According to r2SCAN, Hf₂V₅Ni₃ (Cmcm) has a formation energy of -0.16 eV/atom.
According to r2SCAN, BaSrYNbO₆ (F-43m) has a formation energy of -3.35 eV/atom.
According to r2SCAN, CaCu₂Ga₅ (Immm) has a formation energy of -0.28 eV/atom.
According to optB88-vdW, Sr2AlNbO6 (Fm-3m) has a formation energy of -3.42 eV/atom.
According to r2SCAN+rVV10, Bi₁₆Te₃ (R-3m) has a formation energy of -0.07 eV/atom.
According to r2SCAN+U, FrK₂CrO₄ (I-42m) has a formation energy of -1.94 eV/atom.
At the r2SCAN+U level, NaCuScCl₆ (C2) shows a formation energy of -1.77 eV/atom.
Experiment gives Fe3Al (Fm-3m) a formation enthalpy of -78 kJ/mol, or -0.202 eV/atom (assessed experimental data). At the r2SCAN level, Fe3Al (P63/mmc) shows a formation energy of -0.14 eV/atom.
According to r2SCAN, Zr₃Au₄Sn₄ (I-42m) has a formation energy of -0.52 eV/atom.
According to PET-OMat-S (machine-learned potential), Fe2Co5Ni2Si (P4/mmm) has a formation energy of -0.09 eV/atom.
At the optB88-vdW level, W₂RuIr (I4/mmm) shows a formation energy of -0.14 eV/atom.
At the PBEsol level, Rb2IrCl2Br4 (I4/mmm) shows a formation energy of -1.15 eV/atom.